crystal; symmetry; system; method; remark; result; measured
olivine-type CaYGaO4; -; (1 0 0) surface, top layer O, then 2 Ca, from the bulk band edges; HSE06; -; surface ionisation energy 6.30 eV; -
Br1 I2 Na1 Sr1; P21/m; -; r²SCAN+rVV10; -; "number of electrons in occupied 5p states per I atom 5.7; I 5p-band center vs. VBM (occupied states) -1.04 eV; number of electrons in occupied 4p states per Br atom 5.8; Br 4p-band center vs. VBM (occupied states) -1.92 eV"; -
B2 thorium monoantimonide; -; -; r²SCAN+rVV10; -; volume per atom 28.7 Å³ per atom; ThSb (Fm-3m): volume 31.52 Å³/atom (diffraction)
scandium oxychloride (ScOCl); Pmmn; substitutional S impurity at the Cl site, at the chemical potential limit most favorable to the defect; r²SCAN+rVV10 with HSE06 band edges; -; "energy of formation for net charge +2 with the electron chemical potential at the VBM -0.94 eV; energy of formation for net charge +1 with the electron chemical potential at the VBM -0.17 eV; energy of formation for net charge 0 with the electron chemical potential at the VBM 1.63 eV; energy of formation for net charge -1 with the electron chemical potential at the VBM 4.34 eV"; -
copper indium telluride (CuInTe2); Pmn21; -; HSE06; doubtful: it includes the strain energy of another functional's geometry; ΔEf -0.37 eV/atom; CuInTe2 (I-42d): formation enthalpy -107.1 kJ/mol
Cd9 Se2 Te7; F222; -; r²SCAN+rVV10; -; compression modulus 45 GPa; -
Ag3 La4 O4 S4; I-42m; -; r2SCAN; -; "shear modulus μ 36.9 GPa; Young's modulus E 94.7 GPa; Poisson ratio (ν) 0.28; crystallographic density Dx 6.08 g cm⁻³; hydrostatic bulk modulus 70.3 GPa; universal elastic anisotropy index 0.37"; -
Cl1 N1 Zn2; Pna21; -; the study of doping limits (r²SCAN+rVV10, against HSE06's band edges); -; "n-type doping limit below the conduction band minimum 0.04 eV; EF − EV at the p-type doping limit 1.60 eV; larger of the n-type and p-type doping limits 1.60 eV"; -
calcium silicon nitride (CaSiN2); P21/c; -; r2SCAN; -; "⟨V_Bader⟩(Ca) 12.4 Å³; ⟨V_Bader⟩(Si) 3.2 Å³; ⟨V_Bader⟩(N) 17.3 Å³"; -
Ba2YCoO5; P21; -; HSE06; -; "magnitude of the largest Co magnetic moment within atomic spheres 2.78 Bohr magnetons; magnitude of the largest O magnetic moment within atomic spheres 0.32 Bohr magnetons"; -
Ca2 Co1 O5 Pd1; Cmc21; -; r²SCAN+U; -; "fractional change in magnetic moment per fractional change in volume 0.15; hydrostatic bulk modulus 104 GPa"; -
C13H18O3; P21; -; r²SCAN+rVV10; -; energy separation between the two highest valence bands 0.00 eV; -
27R-silicon carbide; -; under uniaxial strain of -3% in the [1-100] direction; HSE06; -; frequency of the lowest Γ-point optical mode (negative values denote imaginary frequencies) 100.8 cm⁻¹; -
cubic GaSb(110)/cubic PbSe(110) stack, coincidence cell 3; -; -; r²SCAN+rVV10 with HSE06 band edges; -; "VBO (GaSb relative to PbSe) 0.487 eV; CBO (GaSb relative to PbSe) 0.791 eV"; -
B1 Ba1 Bi1 S4; C2/m; -; r2SCAN; -; ΔEf -1.12 eV/atom; -
Ba3As2P; P-62m; -; r²SCAN + SOC; The undoped crystal's own electrons and holes change the coefficient by 10 μV/K or more up to 10¹⁸ per cm³ at 600 K and up to 10²⁰ at 900 K, and the second set's often at heavier doping and lower temperature too. Those values, of which some even have their sign reversed, hang on the gap, and on giving electrons and holes the same relaxation time. r2SCAN usually makes a gap too narrow. HSE06 gives these bands a gap of 0.91 eV; "Seebeck coefficient Sa of the undoped material at 600 K -331 μV/K; Seebeck coefficient Sa of the undoped material at 900 K -229 μV/K; thermopower S (undoped, c direction, 300 K) -734 μV/K; thermopower S (undoped, c direction, 600 K) -515 μV/K; thermopower S (undoped, c direction, 900 K) -393 μV/K"; -